First-principles data

[r2SCAN+rVV10] antiperovskite SnNd3N: real dielectric function ε1(633 nm) = 3.9, optical dielectric constant (imaginary part, 633 nm) = 14
[r2SCAN+U] CoK2O2 in P21/c (remark: without LO-TO splitting): highest phonon wavenumber at q = 0 (without LO–TO splitting) = 698 cm-1
[G0W0+BSE] SrBaO4 in C2/m: EB of the lowest-lying direct exciton = 2.017 eV, reflectivity at 589 nm = 7.970 %, n(589 nm) = 1.787
[r2SCAN] PtNb2Ti3 in Cmmm: volume = 16 Å³/atom
[r2SCAN] Pd8GeSb2 in Immm: germanium electric field gradient (Vzz) = 7.26 ×10²¹ V/m², ηQ(Ge) = 0.85, magnitude of the Ge quadrupole coupling constant = 34.4 MHz, frequency of the uppermost Ge NQR line = 5.39 MHz, antimony electric field gradient (Vzz) = 4.91 ×10²¹ V/m², ηQ(Sb) = 0.79
[r2SCAN] amorphous ZrO2/BiCo interface (remark: a learned potential made the glass): work function of the separated electrode = 3.98 eV, unrelaxed work of separation = 0.169 J/m^2
[r2SCAN] YGe3 in Cmcm: lowest antisite pair formation energy = 2.79 eV
[r2SCAN] Re2ScO6 in P21/c: magnitude of the Re quadrupole coupling constant = 454 MHz, frequency of the uppermost Re NQR line = 131 MHz
[r2SCAN] Zn8Pt4Y in I4/mmm: yttrium electric field gradient (Vzz) = 4.05 ×10²¹ V/m², ηQ(Y) = 0.00
[r2SCAN] Mg3MoO6 in R-3: volume = 11 Å³/atom
[r2SCAN] NiZr2As in Amm2: occupation n_4d per Zr atom = 3.1, zirconium 4d band centre (filled states only, Fermi level at zero) = -2.13 eV, occupation n_3d per Ni atom = 8.8, nickel 3d band centre (filled states only, Fermi level at zero) = -2.10 eV, occupation n_4s per As atom = 1.5, arsenic 4s band centre (filled states only, Fermi level at zero) = -12.14 eV
[r2SCAN+rVV10] NpK2O4 in I4/mmm: volume = 17 Å³/atom
[r2SCAN] amorphous B2O3 on InAs (remark: a learned potential made the glass; this method failed its lab check): density of the insulating layer = 1.553 g/cm³, insulator's high-frequency relative permittivity ε∞ = 1.930
[HSE06+D3] methane in C2/c: min. optical phonon freq. at Γ (imag. as negative) = 48.52 cm-1
[SCAN] SnCoIn2 in F-43m (remark: doubtful: it includes the strain energy of another functional's geometry): E_f = 0.6 eV atom⁻¹
[r2SCAN+rVV10] Pm-3m SrHg(110) on P63mc GaN(11-20): minimum distance across the interface d_min = 2.51 Å, interface dipole Δ = -1.47 eV
[PET-OMAD-S (machine-learned potential)] ZnCd3STeSe2 in Amm2: E_f = -0.5 eV atom⁻¹
[r2SCAN] Pd4YAs2 in P42/mnm, (201) surface plane: workfunction = 4.4 eV
[r2SCAN, from the optical spectrum] Pt2Si in I4/mmm: free-carrier plasma frequency ωp = 7.42 eV
[r2SCAN] ZnFe2Cr in Cmmm: density of states at the Fermi level = 0.62 per eV per atom
[r2SCAN] Zn3Cd2In2S8 in F222, -2.4% biaxial strain in the (001) plane (remark: without LO-TO splitting): highest phonon wavenumber at q = 0 (without LO–TO splitting) = 341 cm-1
[HSE06] Cd4BeSSe4 in R3m: C13 = 39.11 GPa, C33 = 106.5 GPa, C44 = 16.30 GPa, Poisson's ratio (Voigt–Reuss–Hill average) = 0.357, longitudinal acoustic velocity (polycrystalline average) = 3.881 km s⁻¹, aggregate shear-wave velocity VS = 1.832 km s⁻¹
[r2SCAN] Bi2Mn2Ba in P-3m1 (remark: not the ground state): density of electronic states g(E) within roughly 0.2 eV on either side of the Fermi level = 0.172 states/eV per atom, spin polarization around the Fermi energy = -44.45 %, largest on-site spin moment = 4.645 μB; vs lab value: Bi2Mn2Ba (ThCr2Si2-type, I4/mmm): ordered moment 3.83 μB (single crystal, for Mn, 4 K, single-crystal neutron diffraction)
[HSE06] Al8SbP7 in P3m1: calculated Eg^SOC = 1.85 eV, ρ_calc = 2.68 g/cm³, energy above the convex hull of competing phases = 36 meV per atom